Computed values

FeV2S6 [P-31m], no spin by r2SCAN -> crystallographic density D_x 3.66 g/cm^3, crystal binding energy relative to isolated atoms 4.25 eV/atom, DOS at the Fermi level 0.588 per eV per atom
Na₂Au₃Si [R-3m] by PBEsol with the coupling to phonons -> linear specific heat coefficient 6.15 mJ/(mol K²)
AlPS₄ [P222] by r2SCAN+rVV10 -> E_form -0.7 eV/atom
Y₃Tc₂Si₃ [Cmcm] by r2SCAN -> Fermi velocity 2.68 10⁵ m/s
BaIr₂Zn₂B [P4/mmm] by r2SCAN -> crystallographic density D_x 10.41 g/cm^3, crystal binding energy relative to isolated atoms 4.69 eV/atom, DOS at the Fermi level 0.33 per eV per atom
AlBN₂ [P-4m2], -2% isotropic strain within the (110) plane by PBEsol -> lattice parameter a 2.794 Å, c-axis lattice parameter 4.046 Å, crystallographic density D_x 3.463 g/cm^3, avg. NN distance r_NN 1.681 Å, minimum first-shell distance around Al 1.827 Å, maximum first-shell bond length around aluminum 1.827 Å
BaCaSiSe₂S₂ [Pnma] by r2SCAN -> mean atomic volume 29 A^3/atom
BaAlSn [P-6m2] by isotropic Eliashberg theory in PBEsol -> isotropic Eliashberg T_c 3.8 K
BaCdP₂O₇ [P-1] by HSE06 -> calculated band gap 5.8 eV
Rb₂PtS₇ [P2₁/m] by r2SCAN+rVV10 -> calculated band gap 0.9 eV
ScPt [R-3m] by PBEsol -> mean atomic volume 17 A^3/atom; vs experiment: ScPt (Pm-3m): volume = 17.48 Å³/atom (diffraction)
SrMo₂Ge₂ [I4/mmm] by r2SCAN -> net magnetic moment μ 0.0 μB/atom
Ag₄BrClI₂ [I4mm], two-dimensional (2D) nanosheet, 2L by PBE+D3(BJ) -> energy of cleavage 0.4 J/m^2
KMnGaF₇ [Imma] by r2SCAN+U -> crystallographic density D_x 3.44 g/cm^3
Zn₃FeO₄ [I-42m] by HSE06 -> calculated band gap 0.4 eV
rock-salt ScN by PET-OMAD-S (machine-learned potential) (remark: without LO-TO splitting) -> maximum zone-center phonon frequency (no LO-TO splitting) 340 1/cm; vs experiment: ScN (Fm-3m): highest zone-centre phonon = 340.7 cm⁻¹ (film, spectroscopic ellipsometry)
MnV₂O₇ [C2], element: Mn by PBEsol+U+V (U and V by linear response) -> maximum local magnetic moment (PBEsol+U+V) 2.71 μB
Na₅Li₃Nb₈O₂₄ [R-3] by r2SCAN -> mean atomic volume 12 A^3/atom
Cs₂ZnFeO₄ [I-4] by r2SCAN+rVV10 -> calculated band gap 0.6 eV
ScGaAl2N4 [P4mm] by PBEsol -> lowest zone-centre optic mode frequency (negative when imaginary) 149.6 1/cm
PbSc₂Se₄ [Pnma], temperature: 300 by Boltzmann equation in r2SCAN+rVV10 -> direction-averaged lattice contribution to the thermal conductivity at 300 K from Boltzmann transport theory at the r2SCAN level 0.79 W/mK, r2SCAN BTE phonon thermal conductivity κ_ph in the direction of poorest heat conduction at 300 K 0.56 W/mK, ratio of maximum to minimum directional lattice thermal conductivity at 300 K from the Boltzmann transport equation with the r2SCAN functional 2.24, mean relative phonon linewidth at 300 K (dispersion-corrected r2SCAN) 5.2 %, proportion of κ_lat due to interband phonon tunnelling at 300 K (r2SCAN with vdW interactions) 33 %
NbMoS₄ [Cm], Te-for-S substitution (site 3 of 4), 1 out of 24 by optB88-vdW (remark: doubtful: it includes the strain energy of another functional's geometry) -> substitution energy E_sub 1.3 eV
B₅C₂ [C2] by r2SCAN -> E_form -0.1 eV/atom
YMg₂Cr₃S₈ [R-3m] by r2SCAN -> max. atomic moment 2.80 μB, volume magnetization μ_0M 0.00 T, energy change from FM to the most stable non-FM ordering -2 meV per magnetic atom
NbRh [P4/mmm] by r2SCAN -> mean atomic volume 16 A^3/atom; vs experiment: volume = 15.38 Å³/atom (diffraction)
PdTh2Te6 [C2/m] by r2SCAN+rVV10 -> net magnetic moment μ 0.0 μB/atom
BiSeBr [Pnma] by derived from perturbation theory for the dielectric response (r2SCAN) -> refractive index for light polarised along the slowest principal axis 3.25, mean Born dynamical charge on Bi 4.97 e
LiAu₂I₃ [Fmmm] by r2SCAN+rVV10 -> E_form -0.4 eV/atom
NaCl-type BaS, (001) plane strained biaxially by +2%, remaining dimensions unchanged by GLLB-SC -> calculated band gap 4.5 eV; vs experiment: unstrained BaS (Fm-3m): band gap = 4.0 eV
TaWMo2 [Fm-3m] by PBE -> E_form -0.1 eV/atom
HfW₂N [P4/nmm] by LDA -> TDDFT absorption depth at 30.4 nm 7.5 nm, TDDFT absorption depth at 58.4 nm 6.1 nm, TD-DFT reflectivity R at λ = 30.4 nm 2.57 %, TD-DFT reflectivity R at λ = 58.4 nm 30.5 %
LuSn₂NbO₆ [R3m] by HSE06 -> calculated band gap 3.5 eV